{"formula": "VNi4P16", "sg": "C2/c, monoclinic", "xc": "r2SCAN", "width of the photon-energy range with indefinite permittivity [eV]": 0.00, "metric chroma (C*)": 2, "CIELAB lightness": 77, "CIELAB red–green component": -1, "b*": 1, "solar absorptance α_s (flat surface) [%]": 49}
{"formula": "NaRuAs", "sg": "P4/nmm", "xc": "r2SCAN", "ρ(300 K) for 8 nm × 8 nm wire from r2SCAN [μΩ cm]": 33.4}
{"formula": "L12 ScAl3", "sg": "Pm-3m", "xc": "PBEsol", "remark": "doubtful", "mean Fermi speed [10⁵ m/s]": 7.532}
{"formula": "Li2CaTiO4", "sg": "Pmn2_1, orthorhombic", "xc": "r2SCAN", "computed min. direct gap [eV]": 5.36}
{"formula": "Ni4ZnIn", "sg": "Amm2, orthorhombic", "xc": "r2SCAN", "largest atomic magnetic moment [μB]": 0.31, "magnetization [T]": 0.10, "absolute value of the spin polarization at E_F [%]": 46, "min(E_non-FM) − E_FM [meV per magnetic atom]": 4}
{"formula": "Ba7Mg26P7", "sg": "P4/mmm, tetragonal", "xc": "PBEsol", "ρ [g/cc]": 2.87, "density of states at the Fermi level [per eV per atom]": 0.61}
{"formula": "AlVBO4", "sg": "Pnma", "xc": "r2SCAN", "volume per atom [Å³ per atom]": 9}
{"formula": "LiNi2O4", "sg": "Imma, orthorhombic", "xc": "r²SCAN+U", "ρ [g/cc]": 4.86, "density of states at the Fermi level [per eV per atom]": 0.301}
{"formula": "TiVH3", "sg": "Cmmm, orthorhombic", "xc": "r2SCAN", "formation energy from the elements [eV per atom]": -0.4}
{"formula": "NaTa(BO3)2", "sg": "R-3c, rhombohedral", "xc": "HSE06", "computed min. direct gap [eV]": 5.97, "computed energy gap including spin-orbit interaction [eV]": 5.67}
{"formula": "NbIr", "sg": "P4/mmm, tetragonal", "xc": "PBEsol", "lattice parameter a [Å]": 2.841, "c [Å]": 3.855, "ρ [g/cc]": 15.22, "mean nearest-neighbour distance [Å]": 2.784, "measured": "a = 2.848, c = 3.863 Å (diffraction), density 15.2 g/cm³ (L1_0)"}
{"formula": "MnFeO2", "sg": "C2/m, monoclinic", "case": "start: r²SCAN", "xc": "G₀W₀@r²SCAN", "spin splitting of the conduction band edge (r2SCAN+G0W0) [eV]": 0.00, "quasiparticle spin splitting of the VB edge in r²SCAN-based G_0W_0 [eV]": 0.00}
{"formula": "Sr2MnSbO6", "sg": "I4/m, tetragonal", "case": "double counting: following, kelvin: 600", "xc": "PBEsol+DMFT at 600 K, paramagnetic", "paramagnetic DFT+DMFT gap [eV]": 1.5, "largest long-lived local moment along one axis in paramagnetic DMFT [μB]": 3.9, "largest single-axis instantaneous local moment from dynamical mean-field theory [μB]": 3.97}
{"formula": "La5AcIn2", "sg": "I4/mmm, tetragonal", "xc": "PBEsol with the coupling to phonons", "electronic specific heat coefficient γ [mJ/(mol K²)]": 75.98}
{"formula": "TiTaH3", "sg": "R3m", "xc": "r2SCAN", "volume per atom [Å³ per atom]": 9}
{"formula": "Ga3AsN2", "sg": "Cmc2_1, orthorhombic", "case": "neutral Ga vacancy (3-fold site), 36-atom supercell", "xc": "HSE06@PBE", "computed largest energy gap near the Fermi level [eV]": 0.760, "computed energy gap between occupied and unoccupied states [eV]": 0.542, "net μ_spin per cell [μB]": 0.999, "maximum site-projected spin moment [μB]": 0.143}
{"formula": "ScZrN2", "sg": "R-3m, rhombohedral", "xc": "r²SCAN, at 300 K with vibrations", "equilibrium volume at 300 K (r2SCAN + phonons) [Å³ per atom]": 11.82}
{"formula": "Li4CaCdO4", "sg": "P-3m1, trigonal", "xc": "r2SCAN", "computed min. direct gap [eV]": 3.31}
{"formula": "Nb9C8S2", "sg": "R-3m, rhombohedral", "xc": "PBE", "ρ [g/cc]": 6.60, "E_compound − E_competing phases [meV/atom]": 33, "crystal binding energy relative to isolated atoms [eV per atom]": 7.57, "density of states at the Fermi level [per eV per atom]": 0.39}
{"formula": "HfNbB4", "sg": "P6/mmm, hexagonal", "xc": "r2SCAN", "ρ [g/cc]": 9.13, "E_compound − E_competing phases [meV/atom]": -2, "crystal binding energy relative to isolated atoms [eV per atom]": 7.17, "density of states at the Fermi level [per eV per atom]": 0.22}
{"formula": "Bi2VTe4", "sg": "R-3m, rhombohedral", "xc": "r²SCAN+rVV10", "largest atomic magnetic moment [μB]": 2.70, "magnetization [T]": 0.16, "min(E_non-FM) − E_FM [meV per magnetic atom]": 0.0}
{"formula": "GdMnNiB6", "sg": "Imm2, orthorhombic", "xc": "PBEsol, at 300 K with vibrations", "mean atomic volume at T = 300 K from the PBEsol functional with lattice vibrations [Å³ per atom]": 8.97}
{"formula": "orthorhombic sodium tantalate", "sg": "Pnma, orthorhombic", "xc": "HSE06", "net spin moment [μB/atom]": 0.0}
{"formula": "Ti6Ni16Si7", "sg": "Fm-3m, cubic", "xc": "r²SCAN+rVV10", "formation energy from the elements [eV per atom]": -0.7}
{"formula": "Tl2Ag2HfSe4", "sg": "C2/m", "xc": "r²SCAN+rVV10", "formation energy from the elements [eV per atom]": -0.7}
{"formula": "C15 yttrium dialuminide", "xc": "PET-OMat-S (machine-learned potential)", "volume per atom [Å³ per atom]": 20}
{"formula": "Cd3Te4", "sg": "R-3m, rhombohedral", "xc": "r²SCAN+rVV10", "volume per atom [Å³ per atom]": 35}
{"formula": "silicon", "xc": "PBEsol on HSE06 bands with spin–orbit coupling", "isotropically averaged electron mobility μ_e at 300 K [cm2/V·s]": 1475, "hole mobility μ_h at 300 K (averaged over directions) [cm2/V·s]": 553.4, "measured": "electron mobility 0.14 m²/(V s) (diamond cubic, 298 K), hole mobility 500 cm²/(V s) (low field)"}
{"formula": "Li2PtS2", "sg": "Immm", "case": "compare: mixture", "xc": "LDA against the same mixture", "formation energy with respect to competing phases (LDA) [meV/atom]": 127}
{"formula": "HfZrTi4", "sg": "P6mm, hexagonal", "xc": "r2SCAN", "ρ [g/cc]": 6.68, "E_compound − E_competing phases [meV/atom]": 35, "crystal binding energy relative to isolated atoms [eV per atom]": 5.11, "density of states at the Fermi level [per eV per atom]": 0.74}
{"formula": "UTc2B6", "sg": "R-3m, rhombohedral", "xc": "r2SCAN", "formation energy from the elements [eV per atom]": -0.4}
{"formula": "MnCo4Ga2Al", "sg": "I4/mmm", "xc": "r2SCAN", "shear modulus G [GPa]": 73, "tensile modulus [GPa]": 194}